DFT results

compound & space group & system & experiment & method & remark & result \\
\hline
orthorhombic CoNiSi & Pnma, orthorhombic & - & - & r²SCAN & - & shear modulus 94 GPa; Young's modulus 246 GPa \\
BiInTe3 & P21/m & - & - & HSE06+SOC & - & undoped conductivity over relaxation time (300 K) 0.020 ×10¹⁸ per Ω m s; undoped conductivity over relaxation time (600 K) 0.57 ×10¹⁸ per Ω m s; undoped conductivity over relaxation time (900 K) 2.0 ×10¹⁸ per Ω m s \\
orthorhombic bismuth selenide iodide & Pnma, orthorhombic & structure relaxed with r2SCAN+rVV10 & BiSeI (Pnma): smallest direct gap = 1.39 eV (film, room-temperature photoluminescence peak) & QSGW & - & calculated least direct gap 2.64 eV \\
Rb2CoAgH6 & P-3m1 & - & - & r²SCAN & - & volume 15.1 Å³ per atom \\
monoclinic Cu$_2$Ga$_2$SeS$_3$ & C2, monoclinic & N$_{S}$, 2b site (0, 0.24, 0.5) & - & r2SCAN with HSE06 band edges & further charges may be stable & zero phonon line (electron capture at charge 0) 1.55 eV; relaxation energy (electron capture at charge 0) 0.16 eV; mean phonon energy (electron capture at charge 0) 30 meV; lower bound on the Huang Rhys factor (electron capture at charge 0) 5.2; classical barrier to nonradiative capture (electron capture at charge 0) 3.08 eV; emission peak if radiative (electron capture at charge 0) 1.39 eV \\
trigonal Ca$_6$N$_3$HBr$_2$ & P-3m1, trigonal & - & - & r²SCAN & - & electron mass (in the ab plane) 1.0 m_e; electron mass (along c) 2.3 m_e \\
orthorhombic La$_2$GeS$_5$ & Pbam, orthorhombic & - & - & r²SCAN & - & absorption of a small sphere in water (400 to 700 nm) 6.1 μm²/μm³; absorption of a small sphere in water (700 to 1350 nm) 3.2 μm²/μm³ \\
tetragonal SrRu$_2$Ga$_2$C & P4/mmm, tetragonal & - & - & r²SCAN & - & colour CIELAB (L*) 75; colour CIELAB (a*) 3; colour CIELAB (b*) 6; colour CIELAB (C*) 6 \\
monoclinic Rb$_3$Pb$_2$NpSe$_6$ & C2/m, monoclinic & - & - & r2SCAN+rVV10 & - & states at the Fermi level 0.31 per eV per atom \\
tetragonal Ni$_9$SnSb$_2$ & P4/mmm, tetragonal & - & - & r²SCAN & - & absorption of a small sphere in water (400 to 700 nm) 21 μm²/μm³; absorption of a small sphere in water (700 to 1350 nm) 3.0 μm²/μm³ \\
Cr2Se2ICl & Pmm2 & - & - & r2SCAN+rVV10 & - & energy above hull 23 meV/atom; cohesive energy 3.55 eV/atom; density 4.83 g/cm³; formation energy with spin-orbit coupling -0.939 eV/atom \\
orthorhombic Hf$_2$Ga$_3$ & Fdd2, orthorhombic & - & - & r²SCAN & - & colour CIELAB (L*) 77; colour CIELAB (a*) 0.00; colour CIELAB (b*) 3; colour CIELAB (C*) 3 \\